Computed values

r2SCAN run on AlOF (Pmn21, No. 31) finished: volume per atom = 9 Å3/atom
PET-MAD-S 1.6 (machine-learned potential) run on rock-salt LiCl, (110) in-plane biaxial strain of -3% finished: volume per atom = 16 Å3/atom; vs experimental value: unstrained LiCl (Fm-3m): volume 17.00 Å³/atom (diffraction)
r2SCAN run on CsKFe4O7 (P63mc) finished: volume per atom = 15 Å3/atom
PBE run on InB2N2P (P3m1) finished: volume per atom = 11 Å3/atom
PBEsol run on Na2Zn (I4/mcm) finished: volume per atom = 26 Å3/atom
PBEsol+SOC run on AlBPSb (P3m1), +0.8% uniaxial strain along [0001] finished: volume per atom = 19 Å3/atom
rev-vdW-DF2 run on ZrIBr (Pnma) finished: volume per atom = 29 Å3/atom
LDA run on antifluorite Na2Se (Fm-3m), -1.5% uniaxial strain along [001] finished: volume per atom = 24 Å3/atom; vs experimental value: unstrained Na2Se (Fm-3m): volume 26.31 Å³/atom (diffraction)